Calculated properties

Formula; Symmetry; System; Method; Volume per atom [Å3/atom]; expt.
Heusler HfCo2Sn; Fm-3m; -; DFT-r2SCAN; 15; volume 15.03 Å³/atom (diffraction)
BaAu5; P6/mmm; -; revTPSS; 22; volume 21.23 Å³/atom (diffraction)
GdAgGe; P63/mmc; -; PET-OMat-S (machine-learned potential); 22; GdAgGe (P-62m): volume 20.92 Å³/atom (diffraction)
Hf2TiRu; P4/mmm; under biaxial strain of +1.5% in the (001) plane; MACE-MPA-0 (machine-learned potential); 19; -
NbSn2S3Se3; R3; external pressure of 4 GPa; rev-vdW-DF2; 22; -
PtVGeSi; P4mm; -; r2SCAN+rVV10; 14; -
Rb2KYbF6; P21/c; -; DFT-r2SCAN; 19; -
HfZr2Co3Zn3In3; Imm2; under biaxial strain of +1.5% in the (001) plane; DFT-HSE06; 16; -
ZrPd4Pt3; Immm; -; DFT-r2SCAN; 16; -
TaWGe; P4/nmm; -; DFT (LDA); 16; -
LaMnGe; Pmmn; spin spiral with a rotation angle of 90°; DFT-PBEsol; 21; -
Ga2AlB3; P-3; -; DFT-r2SCAN; 12; -
Cr2AlC MAX phase; P63/mmc; -; DFT-HSE06; 12; -
Ta2Nb2Mn3Fe; Pmm2; 4 + 4 superlattice; DFT-PBEsol; 14; -
La5As4Bi; I4/mmm; -; PET-OMat-S (machine-learned potential); 31; -
Rb2CrO3; C2/c; -; r2SCAN+U; 17; -